Compound & Space group & Case & lab value & Theory & Remark & Result \\
\hline
Ba2Y2O5 & P4/mmm & - & - & DFT-r2SCAN & - & elastic constant C11 141 GPa; elastic constant C12 139 GPa; elastic constant C13 58.3 GPa; elastic constant C33 122 GPa; elastic constant C44 34.4 GPa; elastic constant C66 73.1 GPa \\
SiS2F5 & C2/m & on the lattice of SiSe2F5 & - & HSE06+D3(BJ) & - & density of states within about 0.2 eV of the Fermi energy 0.133 states/eV per atom \\
Ag6Au5Bi & Cmmm & - & - & DFT-r2SCAN & - & lightness (L*) 91; redness (a*) -2; colour coordinate b* 10; chroma in the CIE L*a*b* colour space 11 \\
Sc8CAs3S3 & R-3m & - & - & DFT-r2SCAN & - & bulk modulus B0 88 GPa \\
CaYSe2 & P4/mmm & - & - & r2SCAN+SOC & doubtful: it includes the strain energy of another functional's geometry & formation energy from the elements -2.16 eV/atom \\
GePN3 & P21 & - & - & r2SCAN with spin–orbit coupling & - & valence-band spin splitting 1 meV; CB spin splitting 0.00 meV \\
Cs3KZn2H8 & P-3m1 & - & - & DFT-r2SCAN & - & hydrogen 1s occupation number per atom 1.6; VBM-referenced center of mass of the occupied H 1s partial DOS -1.27 eV \\
NiGeS3 & C2/m & holes & - & r2SCAN with spin–orbit coupling & The undoped crystal's own electrons and holes change the coefficient by 10 μV/K or more up to 10¹⁹ per cm³ at 900 K, and the second set's often at heavier doping and lower temperature too. Those values, of which some even have their sign reversed, hang on the gap, and on giving electrons and holes the same relaxation time. r2SCAN usually makes a gap too narrow & Seebeck coefficient (1e+18 cm⁻³ doping, 900 K) -251 uV/K; Seebeck coefficient (1e+19 cm⁻³ doping, 900 K) 502 uV/K; Seebeck coefficient (1e+20 cm⁻³ doping, 900 K) 399 uV/K; Seebeck coefficient (1e+21 cm⁻³ doping, 900 K) 205 uV/K \\
Li4Zn(AsO4)2 & P21/c & - & - & r2SCAN+U & - & cell volume per atom 11.7 Å³ per atom \\
(110) Nb2VMo surface & F-43m & 4.5-Å-thick slab & - & PET-OMat-S (machine-learned potential) & - & surface energy per unit area 2.11 J/m2 \\
amorphous Si34Ti1.8O49.4N14.8 & - & - & - & a learned potential & - & density ρ 2.498 g cm⁻³; atomic number density 73.792 atoms/nm³; ⟨CN_cation⟩ 4.029 \\
MgBeTe2 & P-4m2 & - & - & r2SCAN+rVV10 and r2SCAN & - & Fröhlich α (holes) 0.664; h⁺ polaron binding energy 29 meV; polaron effective mass mp* (holes) 0.62 mₑ; effective LO phonon energy ħω_LO 44 meV \\
amorphous Te-Ge-Se-S (27 at.% Ge, 27 at.% Se and 10 at.% S, balance Te) & - & - & - & r2SCAN+rVV10 & a learned potential made the glass & density ρ 4.64 g cm⁻³ \\
CuGeO3 & P21/c & - & CuGeO3 (Pmma): volume = 11.95 Å³/atom (diffraction) & DFT-r2SCAN & - & cell volume per atom 10.2 Å³ per atom \\
YTeI & Pmmn & - & - & r2SCAN with spin–orbit coupling & - & valence-band spin splitting 0.00 meV; valence-band spin-splitting constant 0.00 eV Å; CB spin splitting 0.00 meV; SOC-induced spin-splitting parameter α (conduction band) 0.00 eV Å \\
tin monosulfide/ZnPS3 vdW heterojunction & - & - & - & r2SCAN+rVV10 with HSE06 band edges & - & CBO (SnS relative to ZnPS3) 0.398 eV \\